[HSE06] K4Pa3UO12 (Im-3m): computed E_g = 4.02 eV
[DD-PBE0+SOC] Pb₂In₂O₅ (P4/mmm, No. 123): computed E_g = 1.61 eV
[r2SCAN+rVV10] PH₄At (P4/nmm, No. 129): computed E_g = 3.64 eV
[r2SCAN+U] MnGe(BO₃)₂ (P312, No. 149): computed E_g = 2.25 eV
[HSE06] In₃AlSbP₂As (Ima2, No. 46), biaxially strained by +2% in the (001) plane: computed E_g = 0.64 eV
[r2SCAN] Ni₂Pt₃ (C2/m, No. 12): computed E_g = 0.00 eV
[HSE06] 2H delafossite AgAlO₂, shear strain of +2.4% between the [11-20] and [1-100] directions: computed E_g = 2.88 eV [experiment: unstrained AgAlO2 (Pna21): band gap = 2.95 eV (powder)]
[r2SCAN+U] CePu₄O₁₀ (I4/mmm, No. 139): computed E_g = 1.67 eV